DFT results

When Cu2SnSe2S [Cmc21] is calculated with r²SCAN, the volume is 22.2 Å³ per atom.
We ran MACE-MPA-0 (machine-learned potential) on ZrNi2Sn [#194] and found that its volume is 16.1 Å³ per atom. In experiments on ZrNi2Sn (Fm-3m), the volume is 15.45 Å³/atom (diffraction).